Simulation summary

[r2SCAN meta-GGA] tetragonal As₂EuNi₂ (space group I4/mmm, #139): arsenic 4s band centre (filled states only, Fermi level at zero) = -12.00 eV, per-atom electron population of the occupied As(4p) states = 3.6, arsenic 4p band centre (filled states only, Fermi level at zero) = -4.32 eV
[r2SCAN meta-GGA] BaIn6Ge2 (space group P4/mmm): real relative permittivity (n² − k²) at 633 nm = -21, ε2 at 633 nm = 26
[r²SCAN+rVV10 shifted to the HSE06 gap] C24H24Cu2N6O12 (space group P-1): index of refraction at 28° to the a-axis for a wavelength of 589 nm = 1.51, refractive index (589 nm, 43° from c) = 1.88, refractive index n at 28° from [010] (λ = 589 nm) = 1.98
[r²SCAN+rVV10] monoclinic BaNiPaSe₄ (space group P2₁/m, #11): free-carrier plasma frequency = 1.83 eV, RMS Fermi velocity = 3.59 ×10⁵ m/s, ρλ = 53.5 ×10⁻¹⁶ Ω m², ωp,min = 0.22 eV, largest intraband plasma frequency = 3.15 eV, electrical resistivity times electron mean free path (ρ·λ) for transport along the best axis = 18.2 ×10⁻¹⁶ Ω m²
[r2SCAN meta-GGA] InSn2SbO8 (space group C2/m): formation energy from the elements = -1.8 eV atom⁻¹
[r²SCAN+rVV10] monoclinic MgTe₈Zr₄ (space group C2/m, #12): shear elastic modulus = 26.9 GPa, tensile modulus = 65.9 GPa, Poisson's ratio (μ) = 0.22, mass density = 6.13 g/cm3, bulk modulus (K) = 38.8 GPa, A^U = 0.38
[r2SCAN meta-GGA] hexagonal SnYb₂(0001) (space group P6₃/mmc, #194), terminated by half a layer of Yb, with YbSn beneath: shift of the outer Yb atoms toward the vacuum, relative to the slab midplane = -0.08 Å
[r2SCAN meta-GGA] cubic CInYb₃ (space group Pm3̄m, #221): average Bader charge of Yb = 1.36 e, average Bader charge of In = -1.95 e, average Bader charge of C = -2.12 e
[r2SCAN meta-GGA] monoclinic As₃Ge₂Mg₂P (space group C2, #5), at 300 K: 100 × F_cubic/F_harmonic at classical thermal displacements = 18, percentage contribution of four-phonon processes to the scattering of heat-carrying phonons = 8, Wigner coherence term as a percentage of total κL = 1
[r2SCAN meta-GGA] hexagonal Fe₃Sc₂Si(0001) (space group P6₃/mmc, #194), terminated by half a layer of Si, with Sc beneath: tensile surface stress τ averaged over in-plane directions = 2.4 N/m
[PET-OMAD-S (machine-learned potential)] Al (space group Fm-3m): ν (Hill average) = 0.302, polycrystalline longitudinal sound velocity = 6.884 km/s, speed of sound (shear waves, polycrystal) = 3.668 km/s, Debye temperature from elastic wave velocities = 482.4 K; vs lab value: Poisson's ratio 0.34, longitudinal speed of sound 6300 m/s (mean value), transverse speed of sound 3.13 km/s (fcc, resonant ultrasound spectroscopy), Debye temperature 428 K (low-temperature value)
[HSE06 hybrid DFT] tetragonal Cd₂GeP₄Sn (space group I4̄, #82), Sn-site vanadium: acceptor ionization energy (0/-1) = 0.44 eV, acceptor level (0/-1) below Ec = 0.96 eV
[r²SCAN+rVV10] Cs3LiTh3Te8 (space group R-3m): average Bader charge of Cs = 0.78 e, average Bader charge of Li = 0.91 e, average Bader charge of Th = 2.06 e, average Bader charge of Te = -1.18 e
[r2SCAN meta-GGA] monoclinic GdO₉Ta₃(001) (space group P2₁/m, #11), terminated by 2 O, with Gd beneath: energy of occupied surface states above the valence band maximum = 0.50 eV, tensile surface stress τ averaged over in-plane directions = -1.9 N/m
[r2SCAN meta-GGA] VPtGe (space group P21/m): free-carrier plasma frequency = 3.16 eV, RMS Fermi velocity = 3.78 ×10⁵ m/s, ρλ = 22.3 ×10⁻¹⁶ Ω m², ωp,min = 1.90 eV, largest intraband plasma frequency = 3.89 eV, electrical resistivity times electron mean free path (ρ·λ) for transport along the best axis = 16.5 ×10⁻¹⁶ Ω m²
[r²SCAN+rVV10] rhombohedral I₂La₂Te (space group R3̄m, #166): mass density = 5.67 g/cm3, energy above the lowest-energy combination of other phases = -5 meV atom⁻¹, cohesive energy (E_coh) = 4.51 eV atom⁻¹, electronic DOS g(EF) = 0.50 per eV per atom
[r2SCAN meta-GGA] orthorhombic Cu₂MgSi (space group Cmcm, #63): real relative permittivity (n² − k²) at 633 nm = -4.0, ε2 at 633 nm = 20
[r2SCAN meta-GGA] LaPt4GaAl2 (space group R-3m): interband contribution to ε2 at 3 eV = 9.3, interband contribution to ε2 at 5 eV = 7.3
[PET-OMat-S (machine-learned potential)] BaPtSO6 (space group P312): lowest optical phonon frequency at Γ (imaginary shown as negative) = 85.21 cm-1
[r²SCAN+rVV10] monoclinic AcGaS₄Sr (space group P2₁/m, #11): formation energy from the elements = -1.9 eV atom⁻¹
[r2SCAN meta-GGA] Fe3NiB2 (space group Fmm2): electronic density of states at the Fermi level N(EF) = 0.36 per eV per atom
[r2SCAN meta-GGA] cubic CoInRuTa (space group F4̄3m, #216): avg. Bader vol. (Ta) = 14.2 Å3, avg. Bader vol. (Co) = 13.3 Å3, avg. Bader vol. (Ru) = 18.6 Å3, avg. Bader vol. (In) = 15.1 Å3
[r2SCAN meta-GGA] Ag2CdSiS2Se2 (space group Fmm2): formation energy from the elements = -0.5 eV atom⁻¹
[r2SCAN meta-GGA] orthorhombic CuIr₂Y₂ (space group Immm, #71): a-axis resistivity at 300 K = 35 μΩ cm, electrical resistivity along the b axis at 300 K = 33 μΩ cm, electrical resistivity along the c axis at 300 K = 34 μΩ cm